DFT results

Within DFT-r2SCAN, amorphous Cu58Mo42 (remark: a learned potential made the glass) is found to have a material density of 9.408 g/cm^3, a CN_avg of 12.473, an average nearest-neighbor bond length of 2.688 Å and an E_form of 0.279 eV atom⁻¹.
Within DFT-r2SCAN, Mg₄Pd₂CuAu (space group R3̄m) is found to have an imaginary dielectric function ε_2 (interband only) at 3 eV of 5.9 and an imaginary dielectric function ε_2 (interband only) at 5 eV of 2.9.
Within DD-RSH-CAM with spin-orbit coupling, Sr₂ZnSn₂OS₆ (space group P4̄2₁m) (on the r2SCAN structure) is found to have a calculated minimum direct energy gap of 3.97 eV. In experiments on Sr2ZnSn2OS6 (P-421m), the band gap is 3.52 eV.
The neutral Cu vacancy (V_Cu) in chalcopyrite copper gallium ditelluride (Cu-rich) was studied in r2SCAN+rVV10, where its formation energy equals 0.12 eV.
CaZrZn (space group I4/mmm) was studied in DFT-r2SCAN, where its imaginary dielectric function ε_2 (interband only) at 0.5 eV equals 39, its imaginary dielectric function ε_2 (interband only) at 0.75 eV equals 28, its imaginary dielectric function ε_2 (interband only) at 1 eV equals 32, its imaginary dielectric function ε_2 (interband only) at 1.25 eV equals 27, its imaginary dielectric function ε_2 (interband only) at 1.5 eV equals 33 and its imaginary dielectric function ε_2 (interband only) at 2 eV equals 18.
VTiRh₆ (space group P4/mmm) was studied in PET-MAD-S 1.6 (machine-learned potential), where its lowest ω_opt(Γ) (< 0 if imaginary) equals 106.3 cm⁻¹.
Ti3NbB4 (space group Amm2) was studied in DFT-r2SCAN, where its cell volume per atom equals 10.8 Å³ per atom.
P4/mmm NbIr (101) on a R3̄c AlF₃ (0001) substrate was studied in r2SCAN+rVV10 (remark: this method failed a lab check: work of separation), where its interfacial work of separation equals 1.66 J/m^2.
The (001) surface of CuTl2Pb2 (space group P4bm) was studied in DFT-r2SCAN, where its surface energy per unit area equals 0.27 J/m^2.
Rh₃Pt₅ (space group P4/mmm) was studied in DFT-r2SCAN, where its Rh 4d partial density of states at the Fermi level per eV per Rh atom equals 1.49 and its Pt 5d partial density of states at the Fermi level per eV per Pt atom equals 1.00.
The Se vacancy (V_Se) in Li₂SnSe₃ (space group Cc) (site 4a at 0.12 0.1 0.37) was studied in r2SCAN+rVV10 with HSE06 band edges (remark: further charges may be stable), where its no-phonon line energy for electron trapping by the defect in charge state +1 equals 1.77 eV, its Franck-Condon shift d_FC for capture of an electron by a center of charge +1 equals 0.69 eV, its mean phonon energy E_ph for capture of an electron by the +1 charge state equals 22 meV, its Huang–Rhys factor (lower bound) for electron capture in the +1 charge state equals 31.2, its classical barrier height E_b for radiationless electron capture at defect charge +1 equals 0.42 eV and its peak emission energy E_em for electron capture at charge +1 (if radiative) equals 1.07 eV.
Within DFT-HSE06, RbCN (space group Pmmn) is found to have a formation energy from the elements of -0.31 eV atom⁻¹. When RbCN (Fm-3m) is measured, the formation enthalpy is -117 kJ/mol (298.15 K).
CaMg₂Cu₂Si₂ (space group R3̄m) was studied in DFT-r2SCAN, where its width of the photon-energy range with hyperbolic dispersion equals 0.13 eV and its ⟨ε_2^inter⟩ (800–2500 nm) equals 4.3.
Ag₂TiF₆ (silver hexafluorotitanate) (space group P3̄1m) was studied in DFT (LDA), where its calculated E_gap equals 2.32 eV.
Within DFT-r2SCAN, Pb(OH)At (space group Pnma) is found to have a H 1s orbital occupancy per atom of 0.3, a H 1s-band center vs. VBM (occupied states) of -6.39 eV, an At 6p orbital occupancy per atom of 5.3 and an At 6p-band center vs. VBM (occupied states) of -1.17 eV.
a Co (0001) contact to monolayer SnS was studied in r2SCAN+rVV10 (remark: the sheet didn't stay whole), where its ideal work of separation (unrelaxed) equals 2.61 J/m^2, its monolayer–substrate separation equals 2.25 Å, its work function Φ of the contact equals 5.06 eV and its change in E_vac after adding the 2D layer equals -0.813 eV.
A Te antisite on the W site (Te_W) in W₃Te₂Se₄ (space group P6̄m2) (site 1a at 0 0 0) was studied in DD-RSH-CAM (remark: further charges may be stable), where its ε(2+/+) − E_v equals 0.23 eV, its E_c − ε(2+/+) equals 0.89 eV, its ε(+/0) − E_v equals 0.52 eV, its donor ionization energy (+/0) equals 0.61 eV, its acceptor ionization energy (0/-) equals 0.89 eV and its E_c − ε(0/-) equals 0.24 eV.
GaO (gallium(II) oxide) (space group P4₁2₁2) was studied in DFT-r2SCAN, where its elastic shear modulus equals 36.4 GPa, its modulus of elasticity in tension equals 97.5 GPa, its Poisson's ratio ν equals 0.34, its D_calc equals 4.44 g/cm^3, its bulk modulus under hydrostatic loading equals 98.0 GPa and its Ranganathan–Ostoja-Starzewski anisotropy index equals 2.2.
KYZrO₄ (space group Pmmn) was studied in DFT-r2SCAN, where its D_calc equals 3.81 g/cm^3, its energy relative to competing phases equals 74 meV atom⁻¹ and its cohesive energy E_c equals 6.44 eV atom⁻¹.
Within DFT-r2SCAN, Nb in dilute solid solution in B2 FeCo (space group Pm3̄m) (remark: it replaces Fe; with a chemical potential of -0.43 eV for the replaced atom) is found to have a dissolution energy from the elemental solute of 0.54 eV.
Nb₂Ni₉Pd (space group P4/mmm) was studied in DFT-r2SCAN, where its maximum sphere-projected spin moment equals 0.60 μ_B.
Within r2SCAN+rVV10, TiNb2C3 (space group C2/m) is found to have a magnetic moment of 0.00 μB/atom.
Ba₂AgIn₃Sn₄ (space group P4̄m2) was studied in DFT-r2SCAN, where its imaginary dielectric function ε_2 (interband only) at 3 eV equals 16 and its imaginary dielectric function ε_2 (interband only) at 5 eV equals 4.7.
Y2MgFe (space group P4/mmm) was studied in DFT-r2SCAN, where its cohesive energy E_c equals 3.59 eV atom⁻¹ and its D_calc equals 4.35 g/cm^3.